The element cesium (Cs) has an ionization energy of 3.89 eV. Barium (Ba) has an ionization energy of 5.21 eV.